Simulation summary

| Compound | Symmetry | System | Theory | Remark | Result | measured |
|---|---|---|---|---|---|---|
| YCuHfS4 | Imma | holes | r2SCAN + SOC | The undoped crystal's own electrons and holes change the coefficient by 10 μV/K or more up to 10¹⁹ per cm³ at 600 K and up to 10²⁰ at 900 K, and the second set's often at heavier doping and lower temperature too. Those values, of which some even have their sign reversed, hang on the gap, and on giving electrons and holes the same relaxation time. r2SCAN usually makes a gap too narrow. HSE06 gives these bands a gap of 0.99 eV | highest power factor over relaxation time (with a coefficient of at least 100 microvolt per K, 300 K) 4.8 ×10¹⁰ W/(m K² s) | - |
| WSb2O6 | P21 | - | r2SCANh | - | calculated band gap 2.72 eV | WSb2O6 (P-1): band gap 2.42 eV (nanostructure, UV-vis absorption edge of a suspension) |